First-principles data

ThSiO4 [P21/c] by DFT (r2SCAN) → gap slope with pressure 35.1 meV/GPa, computed gap slope with log volume -5.73 eV, computed least direct gap slope with log volume -6.32 eV, hydrostatic bulk modulus 163 GPa
ZnIBr [Ima2] by r2SCAN+rVV10 → formation energy -0.8 eV/atom
IrGaAl4 [I41/amd] by DFT (r2SCAN) → elastic constant (C11) 149 GPa, elastic constant (C12) 74.6 GPa, elastic constant (C13) 81.4 GPa, elastic constant (C33) 169 GPa, elastic constant (C44) 62.2 GPa, elastic constant (C66) 66.6 GPa
KNa2BO3 [Pmmn] by DFT (r2SCAN) → isochoric specific heat at 298 K 0.905 J/(g K)
TlNiAlF6 [P312] by r2SCAN+U → effective density of valence states at 300 K 5.2e+19 per cm³, distance to the next valence band of its spin 0.81 eV, distance to the valence top of the other spin 0.20 eV
columbite TiO2 by PBEsol+U → computed band gap 2.7 eV; vs lab value: TiO2 (Pbcn): band gap 3.18 eV (powder, nanostructure, valence-loss EELS and UV-VIS diffuse reflectance)
In0.375Al0.5Ga0.125P/In0.375Ga0.625P on GaAs0.5P0.5(001) by HSE06 with spin–orbit coupling → electron barrier from the first layer into the second 0.225 eV, hole barrier from the first layer into the second -0.273 eV, computed first layer's gap 2.150 eV, computed second layer's gap 2.102 eV
3R-LaCuO2 by hybrid DFT (HSE06) → computed widest gap near the Fermi level 3.969 eV, computed gap between filled and empty levels 3.969 eV
Sc8Zr2LiZn [I4/mmm] by MACE-MPA-0 (machine-learned potential) → shear modulus (Hill average) 32.12 GPa, Young's modulus (Hill average) 79.47 GPa, elastic constant C11 79.04 GPa, elastic constant C12 32.61 GPa, elastic constant C13 39.92 GPa, elastic constant C33 70.09 GPa
LaBiOS2 [P4/nmm] by r2SCAN+rVV10 → bulk modulus 64 GPa
Bi2CoSbO8 [Cmmm] by r2SCAN+U → bulk modulus 163 GPa
ordered Hg0.25Cd0.75O [Pmn21] by HSE06 with spin–orbit coupling → undoped carriers of each sign (300 K) 1.3e+14 per cm³, undoped carriers of each sign (600 K) 1e+17 per cm³, undoped carriers of each sign (900 K) 1.3e+18 per cm³
Al0.8125Ga0.1875N/Al0.1875Ga0.8125N on Al0.1875Ga0.8125N(0001) by HSE06 with spin–orbit coupling (remark: this method failed a lab check: barrier for holes) → hole barrier from the first layer into the second -0.356 eV
NiMnTe6 [R-3] by DFT (r2SCAN) → formation energy -0.1 eV/atom
CdUBr6 [C2/m] by r2SCAN+rVV10 → magnetisation 0.086 T
La5Bi4Te [Immm] by r2SCAN+rVV10 → interband ε2 (0.5 eV) 1.0, interband ε2 (0.75 eV) 0.48, interband ε2 (1 eV) 0.79, interband ε2 (1.25 eV) 3.7, interband ε2 (1.5 eV) 8.2, interband ε2 (2 eV) 10